Calculated properties

| crystal | symmetry | system | method | remark | result | observed |
|---|---|---|---|---|---|---|
| Al2Bi2Fe2O9 | Pbam | - | r2SCAN+U | - | phonon mean free path at 50% cumulative lattice thermal conductivity at 300 K (BTE, r2SCAN+U) 96.7 nm; four-phonon scattering fraction for heat-carrying modes at 300 K from the Boltzmann transport equation with r2SCAN+U 7.2 % | - |
| Ag2SSe2Sn | Cmc21 | Sn-on-Ag antisite defect, in the growth that favours it most | r2SCAN+rVV10 with HSE06 band edges | further charges may be stable | formation energy in the +3 charge state with the Fermi level at the valence band maximum 0.60 eV; formation energy in the +2 charge state with the Fermi level at the valence band maximum 0.51 eV; formation energy in the +1 charge state with the Fermi level at the valence band maximum 0.52 eV; formation energy in the 0 charge state with the Fermi level at the valence band maximum 1.32 eV | - |
| clinopyroxene CrGe2LiO6 | P21/c | - | B3LYP | - | E_form -2.04 eV atom⁻¹ | - |
| Be3Fe | I4/mmm | no spin | r²SCAN | - | crystallographic density Dx 4.21 g cm⁻³; crystal binding energy relative to isolated atoms 4.08 eV atom⁻¹ | - |
| Co3MgNiO8 | R-3m | - | HSE06 | - | theoretical lowest direct bandgap 2.45 eV | - |
| Al4CdSSb4 | R3m | n-type carriers | HSE06+SOC | - | thermoelectric power (TEP) at 900 K with doping of 1e+18 per cubic centimetre -444 μV K⁻¹; thermoelectric power (TEP) at 900 K with doping of 1e+19 per cubic centimetre -254 μV K⁻¹; thermoelectric power (TEP) at 900 K with doping of 1e+20 per cubic centimetre -121 μV K⁻¹ | - |
| Ag7Au3Sb | P3m1 | - | r²SCAN | - | average atomic basin volume of silver from Bader analysis 17.8 Å³; average atomic basin volume of gold from Bader analysis 21.5 Å³; average atomic basin volume of antimony from Bader analysis 20.3 Å³ | - |
| CsMo2O8Y | P2/c | - | r2SCAN shifted to the HSE06 gap | - | index of refraction at 589 nm for light polarized 11° from the c-axis 1.99; RI at 589 nm (along b) 2.01; refractive index at 589 nm in a direction 14° from the a axis 2.01 | - |
| Ga3Sc5Y | P63/mcm | - | r²SCAN | - | m(Y) 0.25 Bohr magnetons; m(Ga) -0.05 Bohr magnetons | - |
| In3Mg4Ni2 | C2/m | - | r²SCAN | - | wavelength of the dip in R(λ) 570 nm; reflectance at the local minimum of the reflection spectrum 56 % | - |
| TlGdTe2 | R-3m | - | r2SCAN+rVV10 shifted to the HSE06 gap | - | theoretical absorption onset energy minus bandgap 0.94 eV; photon energy hν at the 10 per micron onset of direct absorption 2.47 eV; direct optical absorption coefficient α at λ = 589 nm 2.3 per μm; photovoltaic efficiency limit of a 0.5 μm film from direct optical transitions 12.7 % | - |
| YZn | Pnma | - | r²SCAN | - | atomic volume 23.4 Å3/atom | YZn (Pm-3m): volume = 22.90 Å³/atom (diffraction) |
| Ag2F6RbRh | R-3 | - | PBEsol | - | softest optical mode frequency at q = 0 (negative if unstable) 57.77 cm-1; mean clamped-ion dielectric constant 3.187; long-wavelength refractive index n∞ averaged over polarisation directions 1.785; ne − no -0.020 | - |
| FrNbS4 | C2/c | - | r2SCAN+rVV10 | - | occupation n_4d per Nb atom 3.8; occupation n_3p per S atom 4.5; occupied S 3p band center relative to the valence band maximum -2.45 eV | - |
| Al2Si2Sr3 | Immm | - | r²SCAN | - | single-crystal elastic constant C11 121 GPa; single-crystal elastic constant C12 16.8 GPa; single-crystal elastic constant C13 22.0 GPa; single-crystal elastic constant C22 78.6 GPa; single-crystal elastic constant C23 24.1 GPa; single-crystal elastic constant C33 93.5 GPa | - |
| Be2N2Sr(100) surface | I4/mcm | 5.6 Å film | HSE12 | - | surface ionization energy 4.92 eV | - |
| BaPb2Sn3Te6 | C2/m | - | r2SCAN+rVV10 | - | occupied Sn 5s band center relative to the valence band maximum -5.84 eV; occupation n_5p per Sn atom 1.9; occupation n_5s per Te atom 1.8; occupied Te 5s band center relative to the valence band maximum -10.88 eV; occupation n_5p per Te atom 4.5; occupied Te 5p band center relative to the valence band maximum -2.23 eV | - |
| Br5CsCuTl2 | I422 | - | r2SCAN+U+rVV10 | - | occupation n_5p per Cs atom 6.0; occupied Cs 5p band center relative to the valence band maximum -6.89 eV; occupation n_6s per Tl atom 1.9; occupied Tl 6s band center relative to the valence band maximum -3.53 eV; occupation n_6p per Tl atom 0.9; occupation n_3d per Cu atom 9.5 | - |
| CoLa2O12Sr2W2 | R-3m | - | r2SCAN+U | - | mean Co spin magnetic moment including the spin polarization it induces 3 Bohr magnetons | - |
| Ga2LaZn | Cmcm | - | r²SCAN | - | interband part of Im ε(ω) at a photon energy of 3 eV 16; interband part of Im ε(ω) at a photon energy of 5 eV 9.1 | - |
| CuIn2S2Se2 | C2 | - | r2SCAN+rVV10 | - | single-crystal elastic constant C11 63.9 GPa; single-crystal elastic constant C12 33.4 GPa; single-crystal elastic constant C13 26.8 GPa; single-crystal elastic constant C22 50.4 GPa; single-crystal elastic constant C23 32.4 GPa; single-crystal elastic constant C33 53.4 GPa | - |
| Cu3AsS | P21/m | - | r²SCAN | - | electric field gradient Vzz at As 3.05 ×10²¹ V/m²; asymmetry parameter of the electric field gradient at As 0.37; abs(CQ) for As 22.9 MHz; max. NQR freq. (As) 11.7 MHz; electric field gradient Vzz at S 2.87 ×10²¹ V/m²; asymmetry parameter of the electric field gradient at S 0.30 | - |
| Pb3S2Sn2Te3 | Cm | - | HSE06 | - | theoretical max. energy gap near EF 0.362 eV; theoretical energy separation between the highest filled and lowest empty states 0.362 eV | - |
| RaF2 | Fm-3m | - | r²SCAN | - | energy separation between the two highest valence bands 0.00 eV | - |
| Ho5N6Y | C2/m | - | r²SCAN | - | electric field gradient Vzz at Y 0.057 ×10²¹ V/m²; asymmetry parameter of the electric field gradient at Y 0.50 | - |
| ThCr2Si2-type TbFe2Ge2 | I4/mmm | (100) surface, 7.9 Å film | PBEsol | - | electron work function 4.18 eV | - |
| F8Gd2Sr | C2/m | - | HSE06 | - | theoretical lowest direct bandgap 9.25 eV | - |
| Ni5GaTe2 | I4/mmm | - | r2SCAN+rVV10 | - | distance between the nearest nickel and gallium atoms 2.47 Å; shortest Ni–Ni distance 2.47 Å; distance between the nearest nickel and tellurium atoms 2.48 Å | - |
| CsGaO3Rb2 | C2/m | - | r²SCAN | - | average atomic basin volume of cesium from Bader analysis 32.9 Å³; average atomic basin volume of rubidium from Bader analysis 25.5 Å³; average atomic basin volume of gallium from Bader analysis 9.8 Å³; average atomic basin volume of oxygen from Bader analysis 18.1 Å³ | - |
| SiO2 | Cc | electrons | HSE06+SOC | - | highest power factor normalised by the relaxation time at 300 K 3.1 ×10¹⁰ W/(m K² s); highest power factor normalised by the relaxation time at 600 K 8.7 ×10¹⁰ W/(m K² s); highest power factor normalised by the relaxation time at 900 K 16 ×10¹⁰ W/(m K² s) | - |
| AsHfNi2 | P63/mmc | - | r²SCAN | - | distance between the nearest nickel and arsenic atoms 2.41 Å; distance between the nearest hafnium and nickel atoms 2.65 Å | - |
| ClCu6InO8 | Fm-3m | - | r²SCAN | - | reflectivity (450 nm) 28 %; reflectivity (550 nm) 29 %; reflectivity (633 nm) 27 %; reflectivity (650 nm) 27 % | - |